Task: estimate the DFT-r2SCAN result for Eu2MgSi2O7 in P-421m.
Answer: volume 13.7 Å³/atom
When it is measured, the volume is 13.84 Å³/atom (293 K, diffraction).

Task: estimate the DFT-r2SCAN result for ordered CdTe0.8S0.2 in No. 82.
Answer: volume 33.0 Å³/atom